We ran revPBE on cotunnite-type BaH2 and found that its formation energy is -0.45 eV per atom. Measurements on it find a formation enthalpy of -178.7 kJ/mol (298 K, standard enthalpy quoted from the National Bureau of Standards tables).
We ran DFT (PBEsol) on monoclinic ZrHf2O6 (Cm, monoclinic) and found that its volume is 12.9 Å³ per atom.
When tetragonal CaIrPdSi2 (I-4m2, tetragonal) is calculated with r2SCAN meta-GGA, the states at Fermi level with spin-orbit coupling is 0.51 per eV per atom.
We ran r2SCAN+rVV10 on hexagonal LaCl3 and found that its hole mass (in the ab plane) is 3.4 m_e and its hole mass (along c) is 1.7 m_e.
When Y12Co6Ga (Im-3) is calculated with r2SCAN meta-GGA, the Curie temperature is 223 K, the mean field temperature is 395 K and the Curie Weiss temperature is 395 K.
When tetragonal Cs2RhBr5 (I4mm, tetragonal) is calculated with r2SCAN+rVV10, the electron density of states mass is 1.0 m_e, the effective density of conduction states at 300 K is 2.6e+19 per cm³, the distance to the next conduction band is 1.54 eV, the hole mass is 8.3 m_e, the hole density of states mass is 14 m_e and the effective density of valence states at 300 K is 1.4e+21 per cm³.
We ran HSE06 hybrid DFT on the (01-12) surface of BaSnF6 (R-3) (ending in F over F, from the bulk band edges) and found that its surface electron affinity is 3.30 eV.
We ran r2SCAN meta-GGA on tetragonal Ti10NiSnSb4 (I422, tetragonal) and found that its interband ε2 (3 eV) is 14 and its interband ε2 (5 eV) is 9.2.
We ran HSE06+SOC on n-type carriers in tetragonal SrSn3Te4 (P4/mmm, tetragonal) and found that its highest power factor over relaxation time (with a coefficient of at least 100 microvolt per K, 300 K) is 2.4 ×10¹⁰ W/(m K² s).
When monoclinic CH3F (P21/c, monoclinic) is calculated with r2SCAN+D3(BJ), the theoretical smallest direct gap is 7.734 eV.
When C12H12CrO6 (R3c) is calculated with r2SCAN+rVV10 shifted to the HSE06 gap, the onset of direct absorption at 1 per μm is 4.58 eV, the theoretical onset above band gap is 0.00 eV, the onset of direct absorption at 10 per μm is 4.58 eV, the direct absorption at 589 nm is 0.00 per μm and the efficiency of an ideal solar cell 0.5 μm thick by direct absorption is 0.0 %.
We ran r2SCAN+rVV10 on a cubic NaCl (100)/tetragonal MgH2 (100) junction and found that its work of separation is 0.187 J/m², its shortest distance across is 2.23 Å and its interface dipole is -1.01 eV.
When amorphous Bi₂₀.₇Hf₈.₆Ta₆.₄O₆₄.₃ is calculated with r2SCAN with HSE06's shift (remark: a learned potential made the glass), the theoretical Tauc gap is 3.647 eV and the refractive index at 633 nm is 2.256.
We ran r2SCAN meta-GGA on tetragonal FeCu5Al2 (P4/mmm, tetragonal) and found that its volume is 12.2 Å³ per atom.
When tetragonal Zr2TiCu (P4/mmm, tetragonal) (+2% (100) biaxial strain) is calculated with HSE06 hybrid DFT, the lowest optical phonon at the zone centre (negative if imaginary) is 113.4 cm⁻¹.
We ran PBEsol+DMFT on the orthorhombic Cr2Fe(001) surface (Fmmm, orthorhombic) (11.9 Å thick layer) and found that its largest lasting moment of a d shell in the paramagnet is 1.485 μB and its largest instantaneous moment of a d shell is 2.489 μB.